First-principles data

WMoSeS3 in P-6m2, No. 187 was studied in r2SCAN+rVV10 and r2SCAN, where its maximum longitudinal piezoelectric stress coefficient equals 0.09 C m⁻², its maximum longitudinal piezoelectric coefficient d33* equals 0.5 pC/N, its largest shear component of the piezoelectric strain tensor equals 1.0 pC/N, its magnitude of the hydrostatic piezoelectric strain constant equals 0.0 pC/N, its largest longitudinal open-circuit electric field per unit uniaxial stress equals 3.9 mV m/N and its largest electromechanical coupling k_t² equals 0.0 %.

Within r2SCAN meta-GGA, NiAs-type CoSb in P63/mmc is found to have a real part ε1 of the complex permittivity for 633 nm light of -3.0 and an imaginary part of the dielectric function at 633 nm of 15.

Hf7N8 in P-1, No. 2 was studied in r2SCAN meta-GGA, where its (ρλ)_max (worst transport axis) equals 20.4 ×10⁻¹⁶ Ω m².

MnSc2Se4 in Fd-3m (at 300 K) was studied in r2SCAN meta-GGA, where its cubic-to-harmonic force ratio in percent at classical thermal displacements equals 20, its % of heat-carrying phonon scattering from 4ph processes equals 8 and its tunnelling contribution as a percentage of thermal conductivity equals 4.

Hf2MnNi9 in P4/mmm, No. 123 was studied in r2SCAN meta-GGA, where its E_form equals -0.36 eV/atom.

Within r2SCAN+U, BaSrFe4O8 in P-31m, No. 162 is found to have an E_form of -2.17 eV/atom.

Within r2SCAN meta-GGA, YPdAsO in P4/nmm is found to have an energy width ΔE of the hyperbolic window of 1.45 eV and an interband ε2 averaged over 800–2500 nm of 8.4.

Within r2SCAN meta-GGA, TiNb4MoSn2 in Pm, No. 6 is found to have a crystal density of 8.64 g/cm3, a decomposition energy (negative if stable) of 38 meV per atom, an atomization energy per atom of 5.54 eV/atom and a density of states at the Fermi level of 1.09 per eV per atom.

CoPt5Cu6 in P-62m, No. 189 was studied in DFT (PBEsol), where its electronic density of states near the Fermi level (within about 0.4 eV) equals 0.708 states/eV per atom, its spin polarisation near the Fermi level equals -30.45 %, its G_VRH equals 75.93 GPa, its polycrystalline Young's modulus (Hill) equals 204.2 GPa, its highest Γ-point phonon frequency of the simulation cell equals 247.4 cm-1 and its maximum site-projected spin moment equals 1.646 Bohr magnetons.

Ag2Hf(BO3)2 in C2/m, No. 12 was studied in r2SCAN meta-GGA, where its zz component of the Ag electric-field-gradient tensor in its principal axis system equals 4.55 ×10²¹ V/m², its Ag quadrupolar asymmetry parameter ηQ equals 0.38, its zz component of the Hf electric-field-gradient tensor in its principal axis system equals -7.04 ×10²¹ V/m², its Hf quadrupolar asymmetry parameter ηQ equals 0.03, its modulus of the hafnium nuclear quadrupole coupling e²Qq/h equals 573 MHz and its max. NQR freq. (Hf) equals 123 MHz.

Within HSE06 hybrid DFT, ZnSnSe3 in C2221, No. 20 is found to have a calculated minimum direct band gap of 1.84 eV.

Cd8Si8Sb15Se in C2, No. 5 was studied in HSEsol, where its calculated band gap equals 0.00 eV.

Within r2SCAN meta-GGA, Th4CSe3 in R-3m, No. 166 is found to have a mean atomic volume of 24.5 Å3/atom.

Within r2SCANh, trirutile ZnSb2O6 (single point on the r2SCAN geometry) is found to have a calculated minimum direct band gap of 2.56 eV. When ZnSb2O6 (P42/mnm) is measured, the band gap is 3.38 eV (tri-rutile, single crystal, optical absorption).

Within HSE06 hybrid DFT, Ca2Fe9O13 in C2/m, No. 12 is found to have a highest Fe on-site moment magnitude within atom-centered spheres of 4.00 Bohr magnetons and a highest O on-site moment magnitude within atom-centered spheres of 0.16 Bohr magnetons.

Within r2SCAN+rVV10, Y5CuBi3 in P-62m, No. 189 is found to have an E_form of -0.79 eV/atom.

Within r2SCAN meta-GGA, Cr2FeC in Pnma is found to have an elastic tensor component C11 of 302 GPa, an elastic tensor component C12 of 110 GPa, an elastic tensor component C13 of 80.7 GPa, an elastic tensor component C22 of 308 GPa, an elastic tensor component C23 of 51.4 GPa and an elastic tensor component C33 of 283 GPa.

Tl2IrBr2F4 in C2/m, No. 12 was studied in r2SCAN+rVV10, where its distance to the convex hull equals 44 meV per atom, its atomization energy per atom equals 3.54 eV/atom, its crystal density equals 7.47 g/cm3 and its heat of formation with spin-orbit effects included equals -1.422 eV/atom.

Within r2SCAN with spin–orbit coupling, electrons in LiBeP in P4/nmm, No. 129 is found to have a S (900 K, doping 1e+18 cm⁻³) of -560 uV/K, a S (900 K, doping 1e+19 cm⁻³) of -365 uV/K, a S (900 K, doping 1e+20 cm⁻³) of -201 uV/K and a S (900 K, doping 1e+21 cm⁻³) of -139 uV/K.

La8RhGa2 in C2/m, No. 12 was studied in r2SCAN meta-GGA, where its 4s orbital population per Ga atom (occupied states) equals 1.2, its centroid of the occupied Ga 4s PDOS (EF = 0) equals -5.87 eV, its 4p orbital population per Ga atom (occupied states) equals 2.1 and its centroid of the occupied Ga 4p PDOS (EF = 0) equals -1.37 eV.

BaAg2NbS4 in I222, No. 23 was studied in HSE06 hybrid DFT (remark: without LO-TO splitting), where its ω_max(Γ) equals 396 cm-1.

La3Cu2Zn2P4 in P-3m1, No. 164 was studied in r2SCAN meta-GGA, where its modulus of the zinc nuclear quadrupole coupling e²Qq/h equals 3.51 MHz and its max. NQR freq. (Zn) equals 1.05 MHz.

Within r2SCAN+rVV10 with HSE06 band edges, Ba incorporated on the K sublattice in K8At5Br3 in R-3m, No. 166 (6c position, (x, y, z) = (0, 0, 0.26), growth chemical potentials minimizing the defect's E_form) is found to have a formation energy with the Fermi level at midgap of -1.36 eV.

Within r2SCAN meta-GGA, C at a substitutional site adjacent to Fe at an interstitial site in diamond cubic Si is found to have an association energy (energy released on pairing) for C_Si[0] + Fe_i[+1] → (C_Si–Fe_i)[+1] of -0.01 eV and an association energy (energy released on pairing) for C_Si[0] + Fe_i[0] → (C_Si–Fe_i)[0] of -0.11 eV.

C10H18N8S2 in C2/c, No. 15 was studied in HSE06 hybrid DFT, where its calculated minimum direct band gap equals 4.95 eV and its calculated band gap in the presence of spin-orbit coupling equals 4.95 eV.

Within PBEsol+DMFT, VTaCB in P-6m2 is found to have a calculated band gap of 0.00 eV.

LaCdSbO in P4/nmm, No. 129 was studied in HSE06 hybrid DFT, where its magnetic moment per atom equals 0.00 μB per atom.

Within HSE12s, BeCu2GeS4 in I-4, No. 82 ((001) in-plane biaxial strain of -1.5%, no out-of-plane cell relaxation) is found to have a threshold energy for strong absorption (10 per micrometer) of 3.307 eV, a reflectivity at 589 nm of 21.61 %, an index of refraction n for 589 nm light of 2.738, an extinction coefficient κ (λ = 589 nm) of 0.000, an index of refraction n for 193 nm light of 2.771 and an extinction coefficient κ (λ = 193 nm) of 1.079.

Zn2GeTe4 in I-42m, No. 121 was studied in r2SCAN and r2SCAN+rVV10, where its largest electro-optic tensor element rij equals 8.07 pm/V, its maximum n³r equals 238 pm/V and its largest electro-optic n³r normalised to the permittivity along the field equals 20.4 pm/V.

Within r2SCAN+rVV10, C12H13NO8 in P-1 is found to have a NN H–O separation of 1.02 angstrom, a NN H–N separation of 1.03 angstrom, a NN C–H separation of 1.08 angstrom, a NN C–O separation of 1.21 angstrom and a dNN(C–C) of 1.39 angstrom.

pyrite PtN2 (uniaxially strained by +1.5% along [001], zero transverse strain) was studied in DFT (PBEsol) (remark: doubtful), where its CBM effective mass equals 0.57 m0.

Within HSE06 hybrid DFT, Zr2MnIr2RuAl2 in P-4m2 is found to have a calculated band gap of 0.00 eV.